DFT results

We ran r²SCAN on tetragonal In7Pd2Y (space group I4/mmm) and found that its N(EF) is 0.30 per eV per atom. When rhombohedral WY6O12 (space group R-3) is calculated with r²SCAN, the mean atomic volume is 13.5 Å³/atom. In the lab, WY6O12 (R-3) shows a volume of 13.45 Å³/atom (diffraction). We ran r²SCAN on the (103) surface of Ag2Zn (space group I4/mmm) (ending in Ag2Zn over Ag2Zn) and found that its outward shift δz of outer Ag atoms with respect to mid-slab is -0.02 Å and its outward shift δz of outer Zn atoms with respect to mid-slab is 0.07 Å. We ran r²SCAN on a dilute Sn impurity in hexagonal GaPtTh (space group P-62m) (remark: it replaces Ga; with a chemical potential of -0.79 eV for the replaced atom) and found that its E_sol relative to the pure solute element is -0.55 eV. We ran r²SCAN on InIrSe3 (space group R-3) and found that its Vzz(In) is 8.72 ×10²¹ V/m², its In-site field-gradient asymmetry parameter is 0.00, its size of the In NMR quadrupolar coupling CQ is 163 MHz, its maximum indium nuclear quadrupole resonance (NQR) frequency is 27.1 MHz, its Vzz(Se) is -12.1 ×10²¹ V/m² and its Se-site field-gradient asymmetry parameter is 0.43. We ran r²SCAN on tetragonal TiGdNaO4 (space group P4/nmm) and found that its pressure derivative of the band gap is 13.0 meV/GPa, its calculated slope of Eg versus the natural logarithm of volume is -1.63 eV, its calculated V(∂Eg^dir/∂V) is -3.27 eV, its logarithmic derivative of the magnetic moment with respect to volume is 0.01 and its bulk modulus B is 126 GPa. When tetragonal CuCr2V (space group P4/nmm) is calculated with r²SCAN, the calculated density is 7.03 g/cc, the signed distance to the hull of all other phases (positive above) is 59 meV/atom, the cohesion energy is 3.83 eV per atom and the DOS at EF is 0.28 per eV per atom. We ran r²SCAN on a (10-10) slab of hexagonal TiB2 (terminated by half a layer of Ti over B) and found that its work function φ is 3.48 eV. In the lab, TiB2 (P6/mmm) shows a work function of 4.1 eV (298 K). When the point defect Mn_Fe in cubic TaFeBa2O6 (space group Fm-3m) (1 in 4) is calculated with HSE (remark: not the ground state; doubtful), the calculated largest gap near EF is 1.001 eV. We ran r²SCAN on cubic IrFe4Nb (space group F-43m) and found that its CIELAB lightness L* is 82, its CIELAB a* is -2, its color parameter b* is 3 and its chroma C* is 3. When hexagonal In2RhZr6 (space group P-62m) is calculated with r²SCAN, the Zr 4d electron count per atom (filled states) is 3.0, the normalized first moment of the occupied Zr 4d projected density of states about EF is -1.49 eV, the Rh 4d electron count per atom (filled states) is 8.2, the normalized first moment of the occupied Rh 4d projected density of states about EF is -3.33 eV, the In 5s electron count per atom (filled states) is 1.2 and the normalized first moment of the occupied In 5s projected density of states about EF is -5.87 eV. We ran SevenNet-l3i5 (machine-learned potential) on rhombohedral Nb5TiN6 (space group R32) (remark: without LO-TO splitting) and found that its highest Γ-point phonon frequency is 610 cm^-1. When tetragonal Rh2V3 (space group I4/mmm) is calculated with r²SCAN, the imaginary part of the interband dielectric function at 3 eV is 24 and the imaginary part of the interband dielectric function at 5 eV is 11. When NaCl-type NaI is calculated with r²SCAN (remark: without LO-TO splitting), the highest Γ-point phonon frequency is 116 cm^-1. As measured, NaI (Fm-3m) has a highest zone-centre phonon of 115 cm⁻¹ (film, far-infrared transmission). We ran r²SCAN on monoclinic Pt3PdMg (space group P2_1/m) and found that its reflectance at 450 nm is 63 %, its reflectance at 550 nm is 65 %, its reflectance at 633 nm is 66 % and its reflectance at 650 nm is 65 %. When tetragonal FeTa4Si (space group P4/mcc) is calculated with r²SCAN, the Ta 5d electron count per atom (filled states) is 4.0, the normalized first moment of the occupied Ta 5d projected density of states about EF is -2.27 eV, the Fe 3d electron count per atom (filled states) is 6.7, the normalized first moment of the occupied Fe 3d projected density of states about EF is -2.50 eV, the Si 3p electron count per atom (filled states) is 3.0 and the normalized first moment of the occupied Si 3p projected density of states about EF is -4.27 eV.